CeIn2GaCl6 (P2_1/c)
functional: r²SCAN+U
ΔE_hull: 86 meV per atom
density: 3.44 g/cc

Ni9Ge2As (P4/mmm), neutral missing As atom, 48-atom simulation cell, with respect to the elemental phases
functional: HSE06 hybrid DFT
remark: doubtful: it includes the strain energy of another functional's geometry
E_form: 3.00 eV

YSc2Ni4Ge4 (Immm)
functional: r2SCAN meta-GGA
imaginary part of the interband dielectric function at 0.5 eV: 23
imaginary part of the interband dielectric function at 0.75 eV: 18
imaginary part of the interband dielectric function at 1 eV: 18
imaginary part of the interband dielectric function at 1.25 eV: 25
imaginary part of the interband dielectric function at 1.5 eV: 19
imaginary part of the interband dielectric function at 2 eV: 20

Rb2TcI2Br4 (C2/m)
functional: r²SCAN+rVV10
net magnetization: 0.00 μ_B/atom

Sr6S5 (C2/m)
functional: DFT (PBEsol)
formation energy from the elements: -1.97 eV atom⁻¹

Ag6In (C2/m)
functional: DFT-LDA
density of states within about 0.2 eV of the Fermi energy: 0.279 states/eV per atom

body-centered cubic Mo
functional: DFT (PBEsol)
V/N: 15.3 Å^3/atom
experimental value: volume = 15.57 Å³/atom (diffraction)

ZrPdSi (P6_3mc)
functional: HSE06 hybrid DFT
density of states within about 0.2 eV of the Fermi energy: 0.188 states/eV per atom

BN (F-43m), Be on B's site
functional: DD-RSH-CAM
remark: further charges may be stable
ZPL position for electron capture by a center of charge 0: 5.89 eV
reorganization energy for electron capture by the q = 0 defect: 0.30 eV
mean energy of the phonons coupled to electron capture by a center of charge 0: 136 meV
HR factor S, lower limit (e⁻ capture, charge state 0): 2.2
classical nonradiative multiphonon (NMP) barrier for electron capture in charge state 0: 25.88 eV
emission maximum assuming radiative electron capture by a center of charge 0: 5.58 eV

Gd5Ru2 (C2/c)
functional: r2SCAN meta-GGA
elastic shear modulus: 22.5 GPa
E: 59.9 GPa
Poisson's ratio ν: 0.33
density: 8.81 g/cc
bulk modulus under hydrostatic loading: 59.2 GPa
universal anisotropy index A^U: 0.32

Cu2SnSe2S(310) slab (Cmc2_1)
functional: r2SCAN meta-GGA
WF: 5.18 eV

LaCuOS (P4/nmm), electron transport
functional: HSE06+SOC
largest ratio of power factor to scattering time at 600 K with a thermopower of at least 100 μV/K in magnitude: 13 ×10¹⁰ W/(m K² s)

ordered BaPt2Sn1.5Ge0.5 (P-4m2)
functional: r2SCAN meta-GGA
Ba 5d PDOS at EF (states/eV/Ba atom): 0.46
Pt 5d PDOS at EF (states/eV/Pt atom): 0.29
Sn 5s PDOS at EF (states/eV/Sn atom): 0.049
Sn 5p PDOS at EF (states/eV/Sn atom): 0.55
Ge 4s PDOS at EF (states/eV/Ge atom): 0.050
Ge 4p PDOS at EF (states/eV/Ge atom): 0.41

Ti3NbSi2 (Fmm2)
functional: r2SCAN meta-GGA
formation energy from the elements: -0.72 eV atom⁻¹

stannite Cu2CdSnSe4 (I-42m)
functional: r2SCAN meta-GGA
Cu-site Vzz: -0.51 ×10²¹ V/m²
EFG asymmetry parameter η at the Cu site: 0.00
Cu quadrupolar coupling magnitude: 2.69 MHz
highest-frequency Cu NQR line: 1.35 MHz
Cd-site Vzz: 0.70 ×10²¹ V/m²
EFG asymmetry parameter η at the Cd site: 0.00

W4S5Se3 (P3m1), at 0.5 GPa
functional: optB86b-vdW
V/N: 18.7 Å^3/atom

ordered Rb0.5K1.5CdPb (Pm)
functional: r²SCAN shifted to the HSE06 gap+SOC
calculated absorption onset relative to the band gap: 0.26 eV
photon energy at which the direct absorption coefficient reaches 10 μm⁻¹: 1.23 eV
589 nm absorption coefficient due to k-conserving transitions: 69 per μm
ideal PCE at 0.5 μm absorber thickness (direct transitions only): 6.4 %

Sr2Ca2Sb2O (I4/mmm)
functional: r²SCAN+rVV10 and r²SCAN
αe: 0.888
electron polaron binding energy Ep: 25 meV
electron polaron mass: 0.26 mₑ
hole Fröhlich coupling constant: 1.19
polaronic binding energy of a hole: 33 meV
hole polaron effective mass: 0.51 mₑ

ZrPO4 (Cm)
functional: r2SCAN meta-GGA
elastic constant C46: -12.7 GPa

SrIn3 (Pmmn)
functional: r2SCAN meta-GGA
resistivity × MFP, worst axis: 82.5 ×10⁻¹⁶ Ω m²

NaLiCdO2 (P3m1), biaxially strained by -3% in the (11-20) plane
functional: DFT (PBEsol)
E_strained − E_unstrained: 8.908 meV per atom
mean in-plane stress σ∥ (positive = tensile): -3.997 GPa

largely disordered ScZn on amorphous HfSiO4 with 4.5 O/nm² between them
functional: r2SCAN meta-GGA
remark: a learned potential made the glass; this method failed its lab check
effective work function of the metal on the dielectric: 3.807 eV

Ba4Zn3Si (Pmm2)
functional: r2SCAN meta-GGA
elastic constant C11: 51.2 GPa
elastic constant C12: 14.7 GPa
elastic constant C13: 16.0 GPa
elastic constant C22: 45.0 GPa
elastic constant C23: 18.6 GPa
elastic constant C33: 29.1 GPa

α-ZnP2
functional: r2SCAN meta-GGA
orientationally averaged static dielectric constant ε(0): 9.9
mean polar optical phonon energy: 33 meV
mean phonon energy: 33 meV
experimental value: ZnP2 (P21/c): static permittivity = 10.1 (along b)